ReOs3B4 (P-6m2)
functional: r2SCAN meta-GGA
resistivity ρ at 300 K: 9 μΩ-cm

Ba2Hf3O8 (C2/m, monoclinic), V_Hf center, 4h site at (0, 0.26, 0.5)
functional: r2SCAN with HSE06 band edges
remark: further charges may be stable
trap level Et − Ev (2+/3+): 0.85 eV
trap depth Ec − Et (2+/3+): 4.86 eV
trap level Et − Ev (+/2+): 0.89 eV
trap depth Ec − Et (+/2+): 4.81 eV
trap level Et − Ev (0/+): 1.49 eV
trap depth Ec − Et (0/+): 4.21 eV

Na4MgSi2Se6 (C2), -3% uniaxial strain along [100], other dimensions held
functional: r2SCAN meta-GGA
calculated direct gap Eg,dir: 3.329 eV
observed: unstrained Na4MgSi2Se6 (monoclinic, C2): band gap 2.85 eV

VRuIrAl (F-43m)
functional: r2SCAN meta-GGA
PDOS(EF) of vanadium 3d orbitals per eV per atom of V: 1.88
PDOS(EF) of ruthenium 4d orbitals per eV per atom of Ru: 0.28
PDOS(EF) of iridium 5d orbitals per eV per atom of Ir: 0.31
PDOS(EF) of aluminum 3p orbitals per eV per atom of Al: 0.017

KGdS2 (R-3m, rhombohedral), N_S center, N doping level: 12.5%
functional: TASK
calculated largest energy gap near the Fermi level: 2.971 eV
calculated energy gap between occupied and unoccupied states: 0.000 eV
observed: KGdS2 (R-3m): band gap 3.76 eV (doped, band edge in photoluminescence excitation)

Gd2BiO2 (I4/mmm)
functional: r2SCAN meta-GGA
Néel transition temperature: 16 K
mean-field transition temperature TMF: 26 K
Curie-Weiss temperature θCW: -37 K
bandwidth of the spin-wave dispersion: 2.9 meV
spin-wave velocity vsw (maximum): 1.2 km/s
observed: Néel temperature 10.1 K (ThCr2Si2 type), Curie-Weiss temperature -25 K (ThCr2Si2 type)

Y7ScO12 (C2/c, monoclinic), at 600 kelvin
functional: r2SCAN meta-GGA
κph: 4.9 W/m·K
monoisotopic lattice thermal conductivity: 4.9 W/m·K
κL at 100 nm grain size: 3.5 W/m·K
thermal diffusivity of the lattice: 1.8 mm²/s
volumetric heat capacity at constant volume: 2.69 MJ/(m³ K)
anharmonic phonon line width in % of frequency (heat-capacity-weighted average): 3.5

MnGeO4 (P2/c, monoclinic)
functional: HSE06 hybrid DFT
calculated E_gap: 2.9 eV

BaCu2AsP (I4mm), on the lattice of BaRh2AsP
functional: HISS
N(E) within ~0.2 eV of EF: 0.423 states/eV per atom

Be4TeO7 (F-43m, cubic)
functional: r2SCAN meta-GGA
EFG Vzz (Be): 0.048 ×10²¹ V/m²
EFG asymmetry (Be): 0.00
magnitude of e²qQ/h at the Be site: 0.061 MHz
highest Be NQR frequency: 0.031 MHz
EFG Vzz (Te): 0.00 ×10²¹ V/m²

InGa2Al3As6 (P3m1, trigonal), uniaxial [11-20] strain of -0.8%
functional: AK13
CBM effective mass: 0.20 m₀

CdGe2Br6 (C2/m, monoclinic)
functional: r2SCAN+rVV10
convex hull distance ΔE_hull: 13 meV per atom
E_coh: 2.75 eV atom⁻¹
density: 4.69 g/cm³

Ba(SCN)2 (C2/c, monoclinic)
functional: r2SCAN meta-GGA
mean Ba Bader volume: 26.4 Å^3
mean C Bader volume: 11.1 Å^3
mean N Bader volume: 20.5 Å^3
mean S Bader volume: 31.7 Å^3

Sc5Rh4Sn (P4/mmm, tetragonal)
functional: r2SCAN meta-GGA
formation energy from the elements: -1.0 eV atom⁻¹

AgAl4 (I4/mmm)
functional: r2SCAN meta-GGA
Im ε_inter at ħω = 3 eV: 9.8
Im ε_inter at ħω = 5 eV: 1.8

Au(111) (Fm-3m)/CuAlO2(10-10) (P63/mmc) interface, fit 3
functional: r2SCAN+rVV10
d_min (film–substrate): 2.56 Å
dipole potential step across the interface: 0.858 eV